First-principles data

When amorphous P13Te78Se9 is calculated with r2SCAN+rVV10 (remark: a learned potential made the glass), the material density is 5.378 g/cc, the elastic modulus is 19.311 GPa, the mean coordination is 2.350, the average bond distance is 2.714 Å and the formation energy per atom is 0.126 eV per atom. We ran r2SCAN on hexagonal Ga₂Au₂HfSr (P6̄m2) and found that its D_calc is 10.33 g/cc, its average nearest-neighbor distance is 2.772 Å, its unit-cell parameter a is 4.456 Å, its lattice parameter c is 7.470 Å and its mean distance between the strontium site and the 14 closest atoms is 3.483 Å. We ran r2SCAN on Li3FeN2 (P-4m2) and found that its D_calc is 3.21 g/cc, its decomposition energy (negative if stable) is 61 meV per atom and its crystal binding energy relative to isolated atoms is 3.67 eV per atom. We ran r2SCAN+rVV10 on amorphous Ti37Ta33Nb30 oxide (remark: a learned potential made the glass) and found that its material density is 5.38 g/cc. When amorphous Pb38Nb32Bi30 oxide is calculated with r2SCAN+rVV10 (remark: a learned potential made the glass), the material density is 6.977 g/cc, the elastic modulus is 37.367 GPa, the average cation coordination number is 5.142, the average bond distance is 2.224 Å and the formation energy per atom is -1.969 eV per atom. When tetragonal Zn₂NiTi (I4/mmm) is calculated with r2SCAN, the D_calc is 7.35 g/cc. We ran r2SCAN on tetragonal Mg₄TeSe₂S (P4̄m2) and found that its D_calc is 3.19 g/cc, its decomposition energy (negative if stable) is 33 meV per atom and its crystal binding energy relative to isolated atoms is 3.53 eV per atom. We ran r2SCAN on trigonal Al₃Ni₅Mn₄ (P3m1) and found that its D_calc is 6.68 g/cc, its decomposition energy (negative if stable) is 24 meV per atom, its crystal binding energy relative to isolated atoms is 4.34 eV per atom and its electronic DOS g(EF) is 0.54 per eV per atom. When tetragonal Y₃Sb (P4₂/n) is calculated with r2SCAN+rVV10, the D_calc is 5.43 g/cc. When tetragonal Co₂CrNb (I4/mmm) is calculated with r2SCAN, the D_calc is 8.27 g/cc, the decomposition energy (negative if stable) is 28 meV per atom, the crystal binding energy relative to isolated atoms is 4.88 eV per atom and the electronic DOS g(EF) is 0.59 per eV per atom. When hexagonal ErHS (P6̄m2) is calculated with r2SCAN, the D_calc is 7.63 g/cc and the decomposition energy (negative if stable) is -85 meV per atom. When monoclinic Mo₂SrO₅ (C2/m) is calculated with r2SCAN, the D_calc is 6.20 g/cc, the decomposition energy (negative if stable) is 63 meV per atom, the crystal binding energy relative to isolated atoms is 5.85 eV per atom and the electronic DOS g(EF) is 0.13 per eV per atom. We ran r2SCAN on Zr3ZnO (Cmcm) and found that its D_calc is 6.96 g/cc, its crystal binding energy relative to isolated atoms is 5.61 eV per atom and its electronic DOS g(EF) is 0.625 per eV per atom. When tetragonal Al₄GaCuSe₈ (P4̄2m) is calculated with r2SCAN, the D_calc is 4.35 g/cc, the decomposition energy (negative if stable) is 9 meV per atom and the crystal binding energy relative to isolated atoms is 3.83 eV per atom. When triclinic InPtFeO₅ (P1̄) is calculated with r2SCAN+U, the D_calc is 7.41 g/cc and the decomposition energy (negative if stable) is 168 meV per atom. When face-centered cubic antimony is calculated with PBEsol, the D_calc is 7.715 g/cc, the average nearest-neighbor distance is 3.334 Å, the unit-cell parameter a is 4.715 Å and the mean distance between the antimony site and the 12 closest atoms is 3.334 Å. In experiments on it, a = 4.61 Å (diffraction). In experiments on Sb (R-3m), the density is 6.7 g/cm³ (cast). We ran r2SCAN+rVV10 on CsVI3 (P63/mmc) and found that its D_calc is 4.89 g/cc, its decomposition energy (negative if stable) is -31 meV per atom and its crystal binding energy relative to isolated atoms is 3.26 eV per atom. When LiLa3Se4 (Cmmm) is calculated with r2SCAN+rVV10, the D_calc is 5.66 g/cc, the decomposition energy (negative if stable) is 28 meV per atom, the crystal binding energy relative to isolated atoms is 5.25 eV per atom and the electronic DOS g(EF) is 0.39 per eV per atom. When triclinic Pd₂O₅S (P1̄) is calculated with r2SCAN+rVV10, the D_calc is 5.27 g/cc, the decomposition energy (negative if stable) is 60 meV per atom and the crystal binding energy relative to isolated atoms is 4.19 eV per atom. We ran r2SCAN on Ba2Co2Zn (R-3m) and found that its D_calc is 5.227 g/cc, its average nearest-neighbor distance is 2.625 Å, its unit-cell parameter a is 4.240 Å, its lattice parameter c is 28.03 Å and its mean distance between the cobalt site and the 7 closest atoms is 2.525 Å. When tetragonal GaRuMn (I4̄m2) is calculated with r2SCAN, the D_calc is 7.60 g/cc, the decomposition energy (negative if stable) is 350 meV per atom, the crystal binding energy relative to isolated atoms is 4.10 eV per atom and the electronic DOS g(EF) is 0.36 per eV per atom. When Sr2AuGa3 (P-6m2) is calculated with r2SCAN, the D_calc is 6.24 g/cc. When cubic InCaBr₆ (Fm3̄m) is calculated with r2SCAN, the D_calc is 3.116 g/cc, the average nearest-neighbor distance is 2.689 Å, the unit-cell parameter a is 11.06 Å and the mean distance between the bromine site and the 2 closest atoms is 2.764 Å. When MgHg2ZnSe4 (I-4) is calculated with r2SCAN+rVV10, the D_calc is 6.34 g/cc, the decomposition energy (negative if stable) is 30 meV per atom and the crystal binding energy relative to isolated atoms is 2.65 eV per atom. When TiAg5 (P-62m) is calculated with r2SCAN, the D_calc is 9.550 g/cc, the average nearest-neighbor distance is 2.838 Å, the unit-cell parameter a is 4.949 Å, the lattice parameter c is 4.814 Å and the mean distance between the titanium site and the 12 closest atoms is 2.881 Å. When monoclinic yttrium dititanate (Y₂Ti₂O₇) (P2₁/c) is calculated with r2SCAN, the D_calc is 4.02 g/cc, the decomposition energy (negative if stable) is 60 meV per atom and the crystal binding energy relative to isolated atoms is 7.00 eV per atom. When Y2Ti2O7 (pyrochlore, Fd-3m) is measured, the density is 5.03 g/cm³ (directly measured density). We ran r2SCAN on rhombohedral ordered In₀.₈Al₀.₂N (R3m) and found that its D_calc is 6.352 g/cc, its average nearest-neighbor distance is 2.074 Å, its unit-cell parameter a is 3.442 Å, its lattice parameter c is 42.52 Å and its mean distance between the nitrogen site and the 4 closest atoms is 2.116 Å. When orthorhombic In₅Y₃ (Cmcm) is calculated with r2SCAN, the D_calc is 6.73 g/cc, the decomposition energy (negative if stable) is -27 meV per atom, the crystal binding energy relative to isolated atoms is 3.67 eV per atom and the electronic DOS g(EF) is 0.48 per eV per atom. We ran r2SCAN on monoclinic TaSm₄N₅ (C2/m) and found that its D_calc is 9.70 g/cc, its decomposition energy (negative if stable) is 49 meV per atom and its electronic DOS g(EF) is 0.20 per eV per atom. When orthorhombic FeNbP (Pnma) is calculated with r2SCAN, the D_calc is 7.913 g/cc, the average nearest-neighbor distance is 2.346 Å, the unit-cell parameter a is 6.120 Å, the lattice constant b is 3.576 Å, the lattice parameter c is 6.893 Å and the mean nearest-neighbour (NN) distance of niobium for a coordination number of 16 is 2.848 Å. We ran r2SCAN+rVV10 on 24.2B₂O₃-48.4ZnO-27.3SiO₂ glass (mol%) (remark: a learned potential made the glass) and found that its material density is 3.307 g/cc, its elastic modulus is 56.488 GPa, its average cation coordination number is 3.772, its average bond distance is 1.700 Å and its formation energy per atom is -2.328 eV per atom. We ran r2SCAN on Ti2RhCu2Ge2Si2 (P4mm) and found that its D_calc is 6.74 g/cc, its decomposition energy (negative if stable) is 114 meV per atom, its crystal binding energy relative to isolated atoms is 4.84 eV per atom and its electronic DOS g(EF) is 0.59 per eV per atom.